At the r2SCAN+D4 level, trigonal ScTe2 in P-3m1 shows an E_form of -1.04 eV per atom. At the r²SCAN level, In5Sn2 in C2/m shows an In 5s electron count per atom (filled states) of 1.3, a mean energy of the filled indium 5s states measured from the Fermi level of -4.59 eV, an In 5p electron count per atom (filled states) of 1.7, a mean energy of the filled indium 5p states measured from the Fermi level of -3.73 eV, a Sn 5s electron count per atom (filled states) of 1.6 and a mean energy of the filled tin 5s states measured from the Fermi level of -6.56 eV. At the HSE06 level, Cs5Sb2Br12 in C2/m shows a theoretical band gap in one spin channel of 3.41 eV. According to r²SCAN, the hexagonal Y4CuAu3Si4 (11-22) surface in P63/mmc has a surface energy σ of 1.34 J/m^2. According to r2SCAN+U, AcVO3 in Imma has a crystallographic density Dx of 8.56 g cm⁻³. At the r²SCAN level, monoclinic Y6Mg3Zn in P21/m shows a plasma frequency ωp of 1.45 eV, a √⟨v_F²⟩ of 1.59 ×10⁵ m/s, an electrical resistivity times electron MFP of 40.2 ×10⁻¹⁶ Ω m², a lowest plasma frequency ωp of 1.23 eV, an ωp,max of 1.74 eV and a resistivity scaling figure of merit ρλ for the best axis of 28.9 ×10⁻¹⁶ Ω m². At the r2SCAN with HSE06 band edges level, Ni2Si on InP(110) (remark: this method failed a lab check: a barrier's change between two contacts on one III–V crystal; this method failed a lab check: a barrier's change between two nitrides or other such compounds on Si or Ge) shows a Schottky barrier height for electrons of 0.21 eV and a Schottky barrier height for holes of 1.13 eV. According to HSE06+SOC, electron carriers in trigonal CdSb2O6 in P-31m has a peak thermoelectric power factor per relaxation time at 300 K of 2.2 ×10¹⁰ W/(m K² s), a peak thermoelectric power factor per relaxation time at 600 K of 6.1 ×10¹⁰ W/(m K² s) and a peak thermoelectric power factor per relaxation time at 900 K of 11 ×10¹⁰ W/(m K² s). At the r2SCAN+U shifted to the HSE06 gap level, triclinic SrFe(PO4)2 in P-1 shows a theoretical onset–gap separation (E_onset − E_gap) of 0.01 eV, a direct absorption onset at α = 10 μm⁻¹ of 1.36 eV, a direct absorption coefficient at 589 nm of 3.1 per μm and an ideal solar cell efficiency for a 0.5 μm thick absorber with direct absorption only of 32.1 %. According to LDA, orthorhombic InGaAl3As5 in Imm2 has a theoretical minimum direct band gap of 0.920 eV. At the HSE06 level, C on Si's site next to interstitial H in zinc-blende SiGe in F-43m (an ordered alloy) (remark: C_Si–H_i can rearrange into a lower defect; C_Si(0) can rearrange into a lower defect) shows a binding energy of the complex (energy cost of separating the pair) for Fermi energy at mid-gap of 1.12 eV and a binding energy of the complex (energy cost of separating the pair) for neutral defects of 1.48 eV. According to r2SCAN+rVV10 with HSE06 band edges, TiSi2(111) (Fddd) on orthorhombic BaZnF4(110) (remark: this method failed a lab check: a barrier's change between two metals on one substrate) has a Schottky barrier height for electrons of 3.05 eV and a Schottky barrier height for holes of 4.12 eV. At the GGA-PBEsol level, tetragonal CuMn2InS4 in I-42m (on the lattice of CuMn2InSe4) (remark: doubtful) shows a hole effective mass (harmonic mean over directions) of 2.863 m_0. According to r2SCAN+rVV10, β-SnS in Cmcm (-1.6% uniaxial strain along [010]) has a length of lattice vector a of 4.075 angstrom, a cell parameter along the b axis of 11.38 angstrom, a lattice parameter c of 4.071 angstrom, a crystallographic density Dx of 5.307 g cm⁻³, a mean NN distance of 2.568 angstrom and a min. Sn–1NN distance of 2.568 angstrom. In experiments on unstrained SnS (herzenbergite, Pnma), the density is 5.16 g/cm³ (measured specific gravity). At the r²SCAN level, orthorhombic DyRuSi in Pnma shows a Dy 5d PDOS at EF (states/eV/Dy atom) of 0.74, a Ru 4d PDOS at EF (states/eV/Ru atom) of 0.82 and a Si 3p PDOS at EF (states/eV/Si atom) of 0.51. According to r²SCAN, orthorhombic CaAgAs in Pnma has a Pugh ratio (K/G) of 1.70, a longitudinal acoustic velocity of 4.53 km s⁻¹, a transverse speed of sound of 2.60 km s⁻¹, an average sound velocity of 2.89 km s⁻¹, a characteristic Debye temperature Θ of 309 K and a minimum lattice thermal conductivity of 0.70 W m-1 K-1. In the lab, CaAgAs (P-62m) shows a Debye temperature of 278 K (single crystal, calorimetric, low-temperature Cp/T fit with T^3 and T^5 terms).